Simulation summary

Q: What does r²SCAN give for orthorhombic lithium strontium silicide (Li2SrSi) (space group Pmmn, #59)?
A: The volume is 22.7 Å³ per atom.

Task: estimate the r2SCAN+rVV10 result for Cs2LiBr3 (space group I-4m2).
Answer: net moment 0.00 μB per atom

Q: What does r²SCAN give for orthorhombic neodymium silver arsenide (NdAg6As) (space group Cmcm, #63) (no spin)?
A: The density is 9.23 g/cm³ and the states at Fermi level is 0.25 per eV per atom.

Task: estimate the GGA-PBEsol result for cubic W-Ag compound W3Ag (space group Pm-3m, #221).
Answer: volume 15.6 Å³ per atom

Task: estimate the r2SCAN+rVV10 result for tetragonal beta-bismuth oxide.
Answer: energy of formation -1.33 eV per atom
In experiments on Bi2O3 (P21/c), the formation enthalpy is -573.9 kJ/mol.

Q: What does r²SCAN give for trigonal erbium scandium tungsten oxide (ErScWO6) (space group P312, #149) (remark: 4f moments left out)?
A: The net moment is 0.00 μB per atom.

Q: What does r²SCAN give for La4Pt3Si (space group Pmn21)?
A: The spin polarisation of the current, negative for the minority spin is 0.0 %, the lowest plasma frequency of any direction is 1.23 eV, the highest plasma frequency of any direction is 1.94 eV, the resistivity times mean free path is 46.6 10⁻¹⁶ Ω m², the resistivity times mean free path, along the best axis is 31.3 10⁻¹⁶ Ω m² and the resistivity times mean free path, along the worst axis is 66.9 10⁻¹⁶ Ω m².

Task: estimate the LDA result for rock-salt niobium carbide (space group Fm-3m, #225) (+0.75% uniaxial strain along [001]).
Answer: volume 10.9 Å³ per atom
Measurements on unstrained NbC (Fm-3m) find a volume of 11.16 Å³/atom (diffraction).

Q: What does r²SCAN give for ScGaP2 (space group R3m)?
A: The energy of formation is -0.83 eV per atom.

Q: What does r2SCAN+U give for orthorhombic francium iron fluoride (FrFeF3) (space group Ama2, #40)?
A: The density is 6.39 g/cm³ and the energy above competing phases is 7 meV/atom.

Q: What does GFN1-xTB (tight binding) give for trigonal Al2Ga6PAs7 (space group P3m1, #156)?
A: The bulk modulus is 55 GPa.

Q: What does GGA-PBEsol give for trigonal rubidium platinum carbide (Rb2PtC2) (space group P-3m1, #164)?
A: The volume is 25.7 Å³ per atom.
Experimentally, it has a volume of 26.08 Å³/atom (diffraction).